With DFT-r2SCAN, we obtain for Cr3Al [Pm-3n] (remark: metallic, and in good metals electrons carry most of the heat) a K/μ of 1.27, a longitudinal wave velocity of 5.89 km s⁻¹, a v_t of 3.66 km s⁻¹, an average sound speed v_avg of 4.03 km s⁻¹, a θ_D of 492 K and a minimum lattice thermal conductivity of 1.2 W/mK.
With optPBE-vdW, we obtain for ScFeAl2 [Cmcm] (spins alternating (001) planes) a calculated VBM–CBM gap of 0.00 eV.
Calculations on a Cl-for-Br substitution (Cl_Br) (next to 3 Mn) in MnFeBr4 [R-3m] (1 in every 16 substituted) with DFT-r2SCAN yield a spin polarisation near the Fermi level of -99.95 %, a total spin magnetic moment of the cell of 36 μ_B and a largest single-site spin moment (m_max) of 4.596 μ_B.
Calculations on Ba8Bi4O17 [Cm] with r²SCAN shifted to the HSE06 gap yield a calculated absorption edge offset above E_g of 0.01 eV, an energy at which direct absorption first reaches 10 per micrometre of 2.40 eV, a direct optical absorption coefficient α at λ = 589 nm of 6.5 per μm and a limiting efficiency of a 0.5-micrometre-thick solar cell based on the direct absorption spectrum of 22.9 %.
Calculations on C1b MnNiSb with DFT-r2SCAN yield a per-axis rms displacement of Mn atoms from equilibrium at 298 K of 0.081 Å, a per-axis rms displacement of Ni atoms from equilibrium at 298 K of 0.075 Å and a per-axis rms displacement of Sb atoms from equilibrium at 298 K of 0.070 Å.
Calculations on La2Pt3AlGe4 [P-4m2] with DFT-r2SCAN yield an Al quadrupolar coupling magnitude of 7.09 MHz and a highest Al NQR frequency of 2.13 MHz.
With DFT-r2SCAN, we obtain for IrPt2Ge4 [C2/m] a density of states at the Fermi level with spin-orbit coupling of 0.24 per eV per atom.
Calculations on BeZnSeTe [R3m] with DFT (LDA) (remark: doubtful: it includes the strain energy of another functional's geometry) yield a heat of formation of -0.54 eV/atom.
With DFT-r2SCAN, we obtain for Sb-121 Moessbauer spectrometry of Fe4GaSb12 [Im-3] an isomer shift (IS) at the Sb site relative to InSb of -0.84 mm/s, a Sb quadrupole coupling constant of 8.38 mm/s, a zz component of the Sb electric-field-gradient tensor in its principal axis system of -19.1 ×10²¹ V/m² and a Sb-site field-gradient asymmetry parameter of 0.65.
Calculations on C12H36Br2P4Tc [I-42m] with DFT-HSE06 yield a magnitude of the largest Tc magnetic moment within atomic spheres of 0.67 μ_B.
Calculations on Pd2SbTe3 [P-3m1] with DFT-r2SCAN yield a Pd 4d electron count per atom (filled states) of 9.2, an occupied Pd 4d band center relative to the Fermi level of -3.66 eV, a Sb 5s electron count per atom (filled states) of 1.8, an occupied Sb 5s band center relative to the Fermi level of -9.02 eV, a Sb 5p electron count per atom (filled states) of 3.1 and an occupied Sb 5p band center relative to the Fermi level of -2.97 eV.
With DFT-HSE06, we obtain for Ag2CuFeF7 [C2/c] a magnitude of the largest Fe magnetic moment within atomic spheres of 4.08 μ_B, a magnitude of the largest Cu magnetic moment within atomic spheres of 0.82 μ_B and a magnitude of the largest F magnetic moment within atomic spheres of 0.10 μ_B.
With DFT-r2SCAN, we obtain for Rb2CrF6 [I4/mmm] a calculated VBM–CBM gap of 0.80 eV.
Calculations on BaCuF5 [C2/m] with DFT-r2SCAN yield an average volume of barium atoms by Bader partitioning of 22.2 Å3, an average volume of copper atoms by Bader partitioning of 7.1 Å3 and an average volume of fluorine atoms by Bader partitioning of 13.1 Å3.
Calculations on full-Heusler Co2FeSn with DFT-r2SCAN yield a compression modulus of 182 GPa.
Calculations on Pd4AgZn5 [P4/mmm] with DFT-r2SCAN yield an ε″ (interband, 0.5 eV) of 51, an ε″ (interband, 0.75 eV) of 24, an ε″ (interband, 1 eV) of 17, an ε″ (interband, 1.25 eV) of 11, an ε″ (interband, 1.5 eV) of 8.3 and an ε″ (interband, 2 eV) of 6.8.
Calculations on ZrTiMoPd [F-43m] with DFT-r2SCAN yield a mean atomic volume of 16.9 Å³/atom.
Calculations on a MgPSe3/InSe van der Waals heterostructure with r²SCAN+rVV10 with HSE06 band edges yield a conduction band offset ΔE_c (positive if lower in InSe) of 0.508 eV.
Measurements on CaTe2O5 (P21/c) find a volume of 16.87 Å³/atom (293 K, diffraction). With revPBE+D3, we obtain for CaTe2O5 [P21/c] a mean atomic volume of 16.6 Å³/atom.
With DFT-r2SCAN, we obtain for Mg3Ni2Pd [P4/mmm] a shear modulus of 47.2 GPa, a Young's modulus of 122 GPa, a Poisson's ratio ν of 0.29, a calculated density of 5.70 g/cc, an inverse volume compressibility of 98.6 GPa and a universal elastic anisotropy (A_U) of 1.7.
Experimentally, FeCo2Si (Fm-3m) has a formation enthalpy of -154 kJ/mol, or -0.398 eV/atom (powder, 298 K, high-temperature direct synthesis calorimetry). With DFT-PBEsol, we obtain for FeCo2Si [P4/mmm] a heat of formation of -0.36 eV/atom.
Calculations on Ba4Ga6O12S [I-43m] with DFT-r2SCAN yield a median of the energy distribution of optical transitions of 9.123 eV.
With r²SCAN+rVV10 with HSE06 band edges, we obtain for a Sn-on-S antisite (Sn_S) in 1T-tin disulfide (remark: further charges may be stable) a number of unpaired electrons (q = +4) of 0.00, a number of unpaired electrons (q = +2) of 0.00, a number of unpaired electrons (q = 0) of 0.00, a number of unpaired electrons (q = -1) of 1 and a number of unpaired electrons (q = -2) of 0.00.
Calculations on Pt3Sb2 [P-3m1] with DFT-r2SCAN yield a heat of formation of -0.30 eV/atom.
Calculations on ordered ScSe0.5S0.5 [R-3m] with anisotropic Eliashberg theory in r²SCAN yield a superconducting transition temperature from anisotropic Eliashberg theory with the r2SCAN functional of 1.4 K.
With DFT-r2SCAN, we obtain for V2TaC2 [C2/c] a compression modulus of 237 GPa.
With r²SCAN+rVV10, we obtain for In2CuAu3Sn3 [P3m1] (remark: doubtful) a near-Fermi-level density of states (DOS, window half-width ≈ 0.2 eV) of 0.283 states/eV per atom.
Calculations on La2MgNi3Ga4 [P-4m2] with DFT-r2SCAN yield a CIE 1976 lightness of 78, an a* (CIELAB colour) of 6, a b* coordinate in CIELAB colour space of 4 and a CIELAB chroma C* of 7.
Calculations on M'-yttrium tantalate [P2/c] with r²SCAN shifted to the HSE06 gap yield a RI (long-wavelength limit) of 2.03, an optical dielectric constant of 4.13, a n at 589 nm of 2.07, a long-wavelength Δn of 0.109, a refractive-index anisotropy at 589 nm of 0.118 and an Abbe no. of 43.
With r²SCAN+rVV10, we obtain for C12H8AgF6N6P [P-1] a N 2p electron count per atom (filled states) of 3.1, a N 2p-band center vs. VBM (occupied states) of -5.43 eV, a H 1s electron count per atom (filled states) of 0.6, a H 1s-band center vs. VBM (occupied states) of -6.72 eV, a F 2p electron count per atom (filled states) of 5.4 and a F 2p-band center vs. VBM (occupied states) of -6.11 eV.
Calculations on LaIr6Ge4 [P-6m2] with DFT-r2SCAN yield a compression modulus of 227 GPa.
With PBEsol+DMFT, we obtain for Heusler MnCu2Sb a max. long-lived d moment (PM state) of 3.589 μ_B and a largest instantaneous d-shell magnetic moment of 3.687 μ_B.